With DD-RSH-CAM, we obtain for wurtzite-derived Mg₂PN₃ ((100) in-plane biaxial strain of +2%, no out-of-plane cell relaxation) a calculated bandgap of 5.7 eV. In experiments on unstrained Mg2PN3 (Cmc21), the optical gap is 5.0 eV (at an unstated temperature, by diffuse reflectance spectroscopy).
With DFT-HSE06, we obtain for RbMgPO4 [Pnma] a calculated bandgap of 6.0 eV.
With DFT-HSE06, we obtain for monoclinic Al₂TiO₅ [C2/c, #15] a calculated bandgap of 4.2 eV.
With DFT-r2SCAN, we obtain for hexagonal Zr₃Nb₂Ir₃ [P6₃/mcm, #193] a calculated bandgap of 0.0 eV.